orthorhombic antimony selenide [No. 62]; r²SCAN+rVV10; bulk elastic modulus 19 GPa; vs experimental value: bulk modulus 30 GPa (powder, pressure-volume equation of state)
tetragonal Zr2TaC3 [No. 139]; r2SCAN; bulk elastic modulus 263 GPa
tetragonal Ti4AlBi2 [No. 140]; r2SCAN; bulk elastic modulus 84 GPa
tetragonal Ag2HgGeS4 [No. 121]; PBEsol; bulk elastic modulus 66 GPa
tetragonal CdHfN2 [No. 141]; PBEsol; bulk elastic modulus 191 GPa
tetragonal Fe2CoPdPt4 [No. 99]; r2SCAN; bulk elastic modulus 221 GPa
MnZr(BO3)2 [R-3]; r²SCAN+U; bulk elastic modulus 147 GPa
CdZn4Te4S [Imm2]; r²SCAN+rVV10; bulk elastic modulus 54 GPa
trigonal Ca2LaSe3 [No. 164]; r²SCAN+rVV10; bulk elastic modulus 60 GPa
Ti3VFe4 [P4/mmm]; r2SCAN; bulk elastic modulus 109 GPa
cotunnite-type titanium dioxide; r2SCAN; bulk elastic modulus 170 GPa; vs experimental value: TiO2 (tetragonal): bulk modulus 206 GPa (293 K, polycrystal average from single-crystal data)
Sc5Si2Te [I4/mcm]; r²SCAN+rVV10; bulk elastic modulus 85 GPa
cubic LuRh3C [No. 221]; r2SCAN; bulk elastic modulus 224 GPa
Ca2MgCu4Si3 [P-4m2]; r2SCAN; bulk elastic modulus 87 GPa
Ag2Si [Immm]; PET-OMAD-S (machine-learned potential); bulk elastic modulus 111 GPa
WFeCoSi [F-43m]; BEEF-vdW; bulk elastic modulus 244 GPa
tetragonal CuHg2AlSe4 [No. 82]; PBEsol; bulk elastic modulus 61 GPa
trigonal Ni2ZnSi2 [No. 164]; r2SCAN; bulk elastic modulus 170 GPa
jadarite (NaLiHSiB3O8); PBEsol; bulk elastic modulus 55 GPa
hexagonal NaLuTe2 [No. 187]; PET-OMAD-S (machine-learned potential); bulk elastic modulus 28 GPa
rhombohedral RbK2YI6 [No. 148]; PET-OMat-S (machine-learned potential); bulk elastic modulus 10 GPa
tetragonal BaCu9Sn4 [No. 140]; r2SCAN; bulk elastic modulus 100 GPa
Zr3Te [Pm-3n]; PBEsol; bulk elastic modulus 109 GPa
chalcopyrite zinc tin arsenide; r²SCANh; bulk elastic modulus 64 GPa
cubic AlTa7N8 [No. 225]; r2SCAN; bulk elastic modulus 338 GPa
LaMg5Ir2 [Immm]; r2SCAN; bulk elastic modulus 68 GPa
orthorhombic titanium(III) oxychloride [No. 59]; optB86b-vdW, Reuss's bound, as under hydrostatic pressure; bulk elastic modulus 28 GPa; vs experimental value: bulk modulus 31 GPa (orthorhombic layered oxyhalide, ambient-pressure phase, 300 K, synchrotron x-ray powder diffraction)
ZrCuGaGe [P4/nmm]; r2SCAN; bulk elastic modulus 118 GPa
tetragonal CaHg4 [No. 87]; r²SCAN+rVV10; bulk elastic modulus 47 GPa
HfTaSe4 [P-3m1]; rVV10; bulk elastic modulus 39 GPa
Ni2IrSi [Fmmm]; r2SCAN; bulk elastic modulus 256 GPa
tetragonal ordered W2.5Mo0.5Ni [No. 115]; PET-OMat-S (machine-learned potential); bulk elastic modulus 268 GPa